| Crystal | Symmetry | Case | Theory | V/N [A^3/atom] | experiment |
|---|---|---|---|---|---|
| rhombohedral Hg₃(BO₃)₂ (mercury(II) orthoborate) | R3̄c, #167 | - | r²SCAN | 14 | volume 13.55 Å³/atom (293 K, diffraction) |
| B2 CoAl | Pm-3m | +1% uniaxial strain along [001] | GGA-PBEsol | 11 | - |
| monoclinic PdReP₆ | C2/m, #12 | - | r²SCAN | 17 | - |
| FeGa3 | P42/mnm | - | r²SCAN | 15 | volume 16.07 Å³/atom (diffraction) |